Calculated properties

barium metatantalate [#55], electron carriers; r²SCAN + spin-orbit coupling; Seebeck coefficient at 300 K and a carrier concentration of 1e+18 cm⁻³: -608 uV/K; Seebeck coefficient at 300 K and a carrier concentration of 1e+19 cm⁻³: -410 uV/K; Seebeck coefficient at 300 K and a carrier concentration of 1e+20 cm⁻³: -216 uV/K; Seebeck coefficient at 300 K and a carrier concentration of 1e+21 cm⁻³: -73 uV/K
BaSrSbF [P4/nmm]; PET-MAD-S 1.6 (machine-learned potential); bulk elastic modulus: 33 GPa
MnRh<sub>5</sub>Ti<sub>4</sub> [#123]; r2SCAN meta-GGA; net spin moment: 0.50 μ_B/atom
cobalt dioxide [#12]; r²SCAN+U+rVV10 shifted to the HSE06 gap; refractive index approximately perpendicular to (001) at a wavelength of 589 nm: 2.56; index of refraction at 3° to the a-axis for a wavelength of 589 nm: 3.43; b-axis refractive index at 589 nm: 3.44
Pt<sub>2</sub>YZn<sub>5</sub> [#71]; r2SCAN meta-GGA; Fermi-level DOS projected onto Y 4d orbitals (per eV per Y atom): 0.63; Fermi-level DOS projected onto Pt 5d orbitals (per eV per Pt atom): 0.18; Fermi-level DOS projected onto Zn 3d orbitals (per eV per Zn atom): 0.007
monoclinic potassium chromium trifluoride; PBEsol+DMFT at 600 K; proportion of states on the magnetic ions at the poorer edge of the DMFT band gap, defined as 0 if the gap is absent or set by a broad band: 92 %
SrBr<sub>2</sub>·6H<sub>2</sub>O [#150]; r2SCAN meta-GGA (remark: signs depend on the cell's orientation); second-order non-linear optical coefficient d11: 0.35 pm/V
bismuthinite (bismuth(III) sulfide) [#62]; RPBE (remark: it relaxed far from the starting structure); V/N: 35.2 Å³ per atom [observed: volume 24.91 Å³/atom (diffraction)]
FO<sub>2</sub>Pa [#156]; r2SCAN meta-GGA; effective mass of electrons in the (001) plane: 18 m_e; effective mass of electrons along the crystallographic c axis: 30 m_e
HfO<sub>6</sub>Pb<sub>2</sub>Sr [#216]; DD-RSH-CAM; strong optical absorption onset E<sub>onset</sub> at 10 μm⁻¹: 5.897 eV; spectral reflectance at 589 nm: 12.58 %; real refractive index (589 nm): 2.099; extinction coefficient κ (λ = 589 nm): 0.000; real refractive index (193 nm): 3.219; extinction coefficient κ (λ = 193 nm): 1.200
LiNaTe<sub>2</sub>Zn [#10]; G₀W₀@r²SCAN (with r²SCAN's spin-orbit coupling added); calculated minimum direct band gap (G0W0+SOC): 2.65 eV; calculated G0W0+SOC direct–fundamental gap difference: 0.00 eV
AlInNi<sub>2</sub> [#123]; r2SCAN meta-GGA; plasma frequency: 6.50 eV; root-mean-square Fermi velocity: 7.11 ×10⁵ m/s; ρλ: 8.51 ×10⁻¹⁶ Ω m²; lowest Drude plasma frequency: 6.04 eV; maximum Drude plasma frequency: 6.72 eV; ρλ product along the best axis: 7.90 ×10⁻¹⁶ Ω m²
F<sub>9</sub>O<sub>3</sub>V<sub>4</sub> [#1]; r²SCAN+U shifted to the HSE06 gap; zero-frequency electronic refractive index: 1.93; optical permittivity ε<sub>opt</sub>: 3.73; real refractive index (589 nm): 2.09; birefringence Δn at long wavelengths: 0.436; birefringence Δn at 589 nm: 0.632; photon energy at which the direct absorption coefficient reaches 1 μm⁻¹: 2.54 eV
Ag<sub>3</sub>CuLa<sub>4</sub> [#123]; r2SCAN meta-GGA; NN La–Cu separation: 3.17 Å; NN La–Ag separation: 3.29 Å
AuPd<sub>2</sub>Sc [#59]; r²SCAN+rVV10; bulk elastic modulus: 160 GPa
HoO<sub>6</sub>RhSr<sub>3</sub> [#167], for T = 300 K; r2SCAN meta-GGA; cutoff frequency for 50% of the phonon heat transport: 66 1/cm; cutoff frequency for 90% of the phonon heat transport: 162 1/cm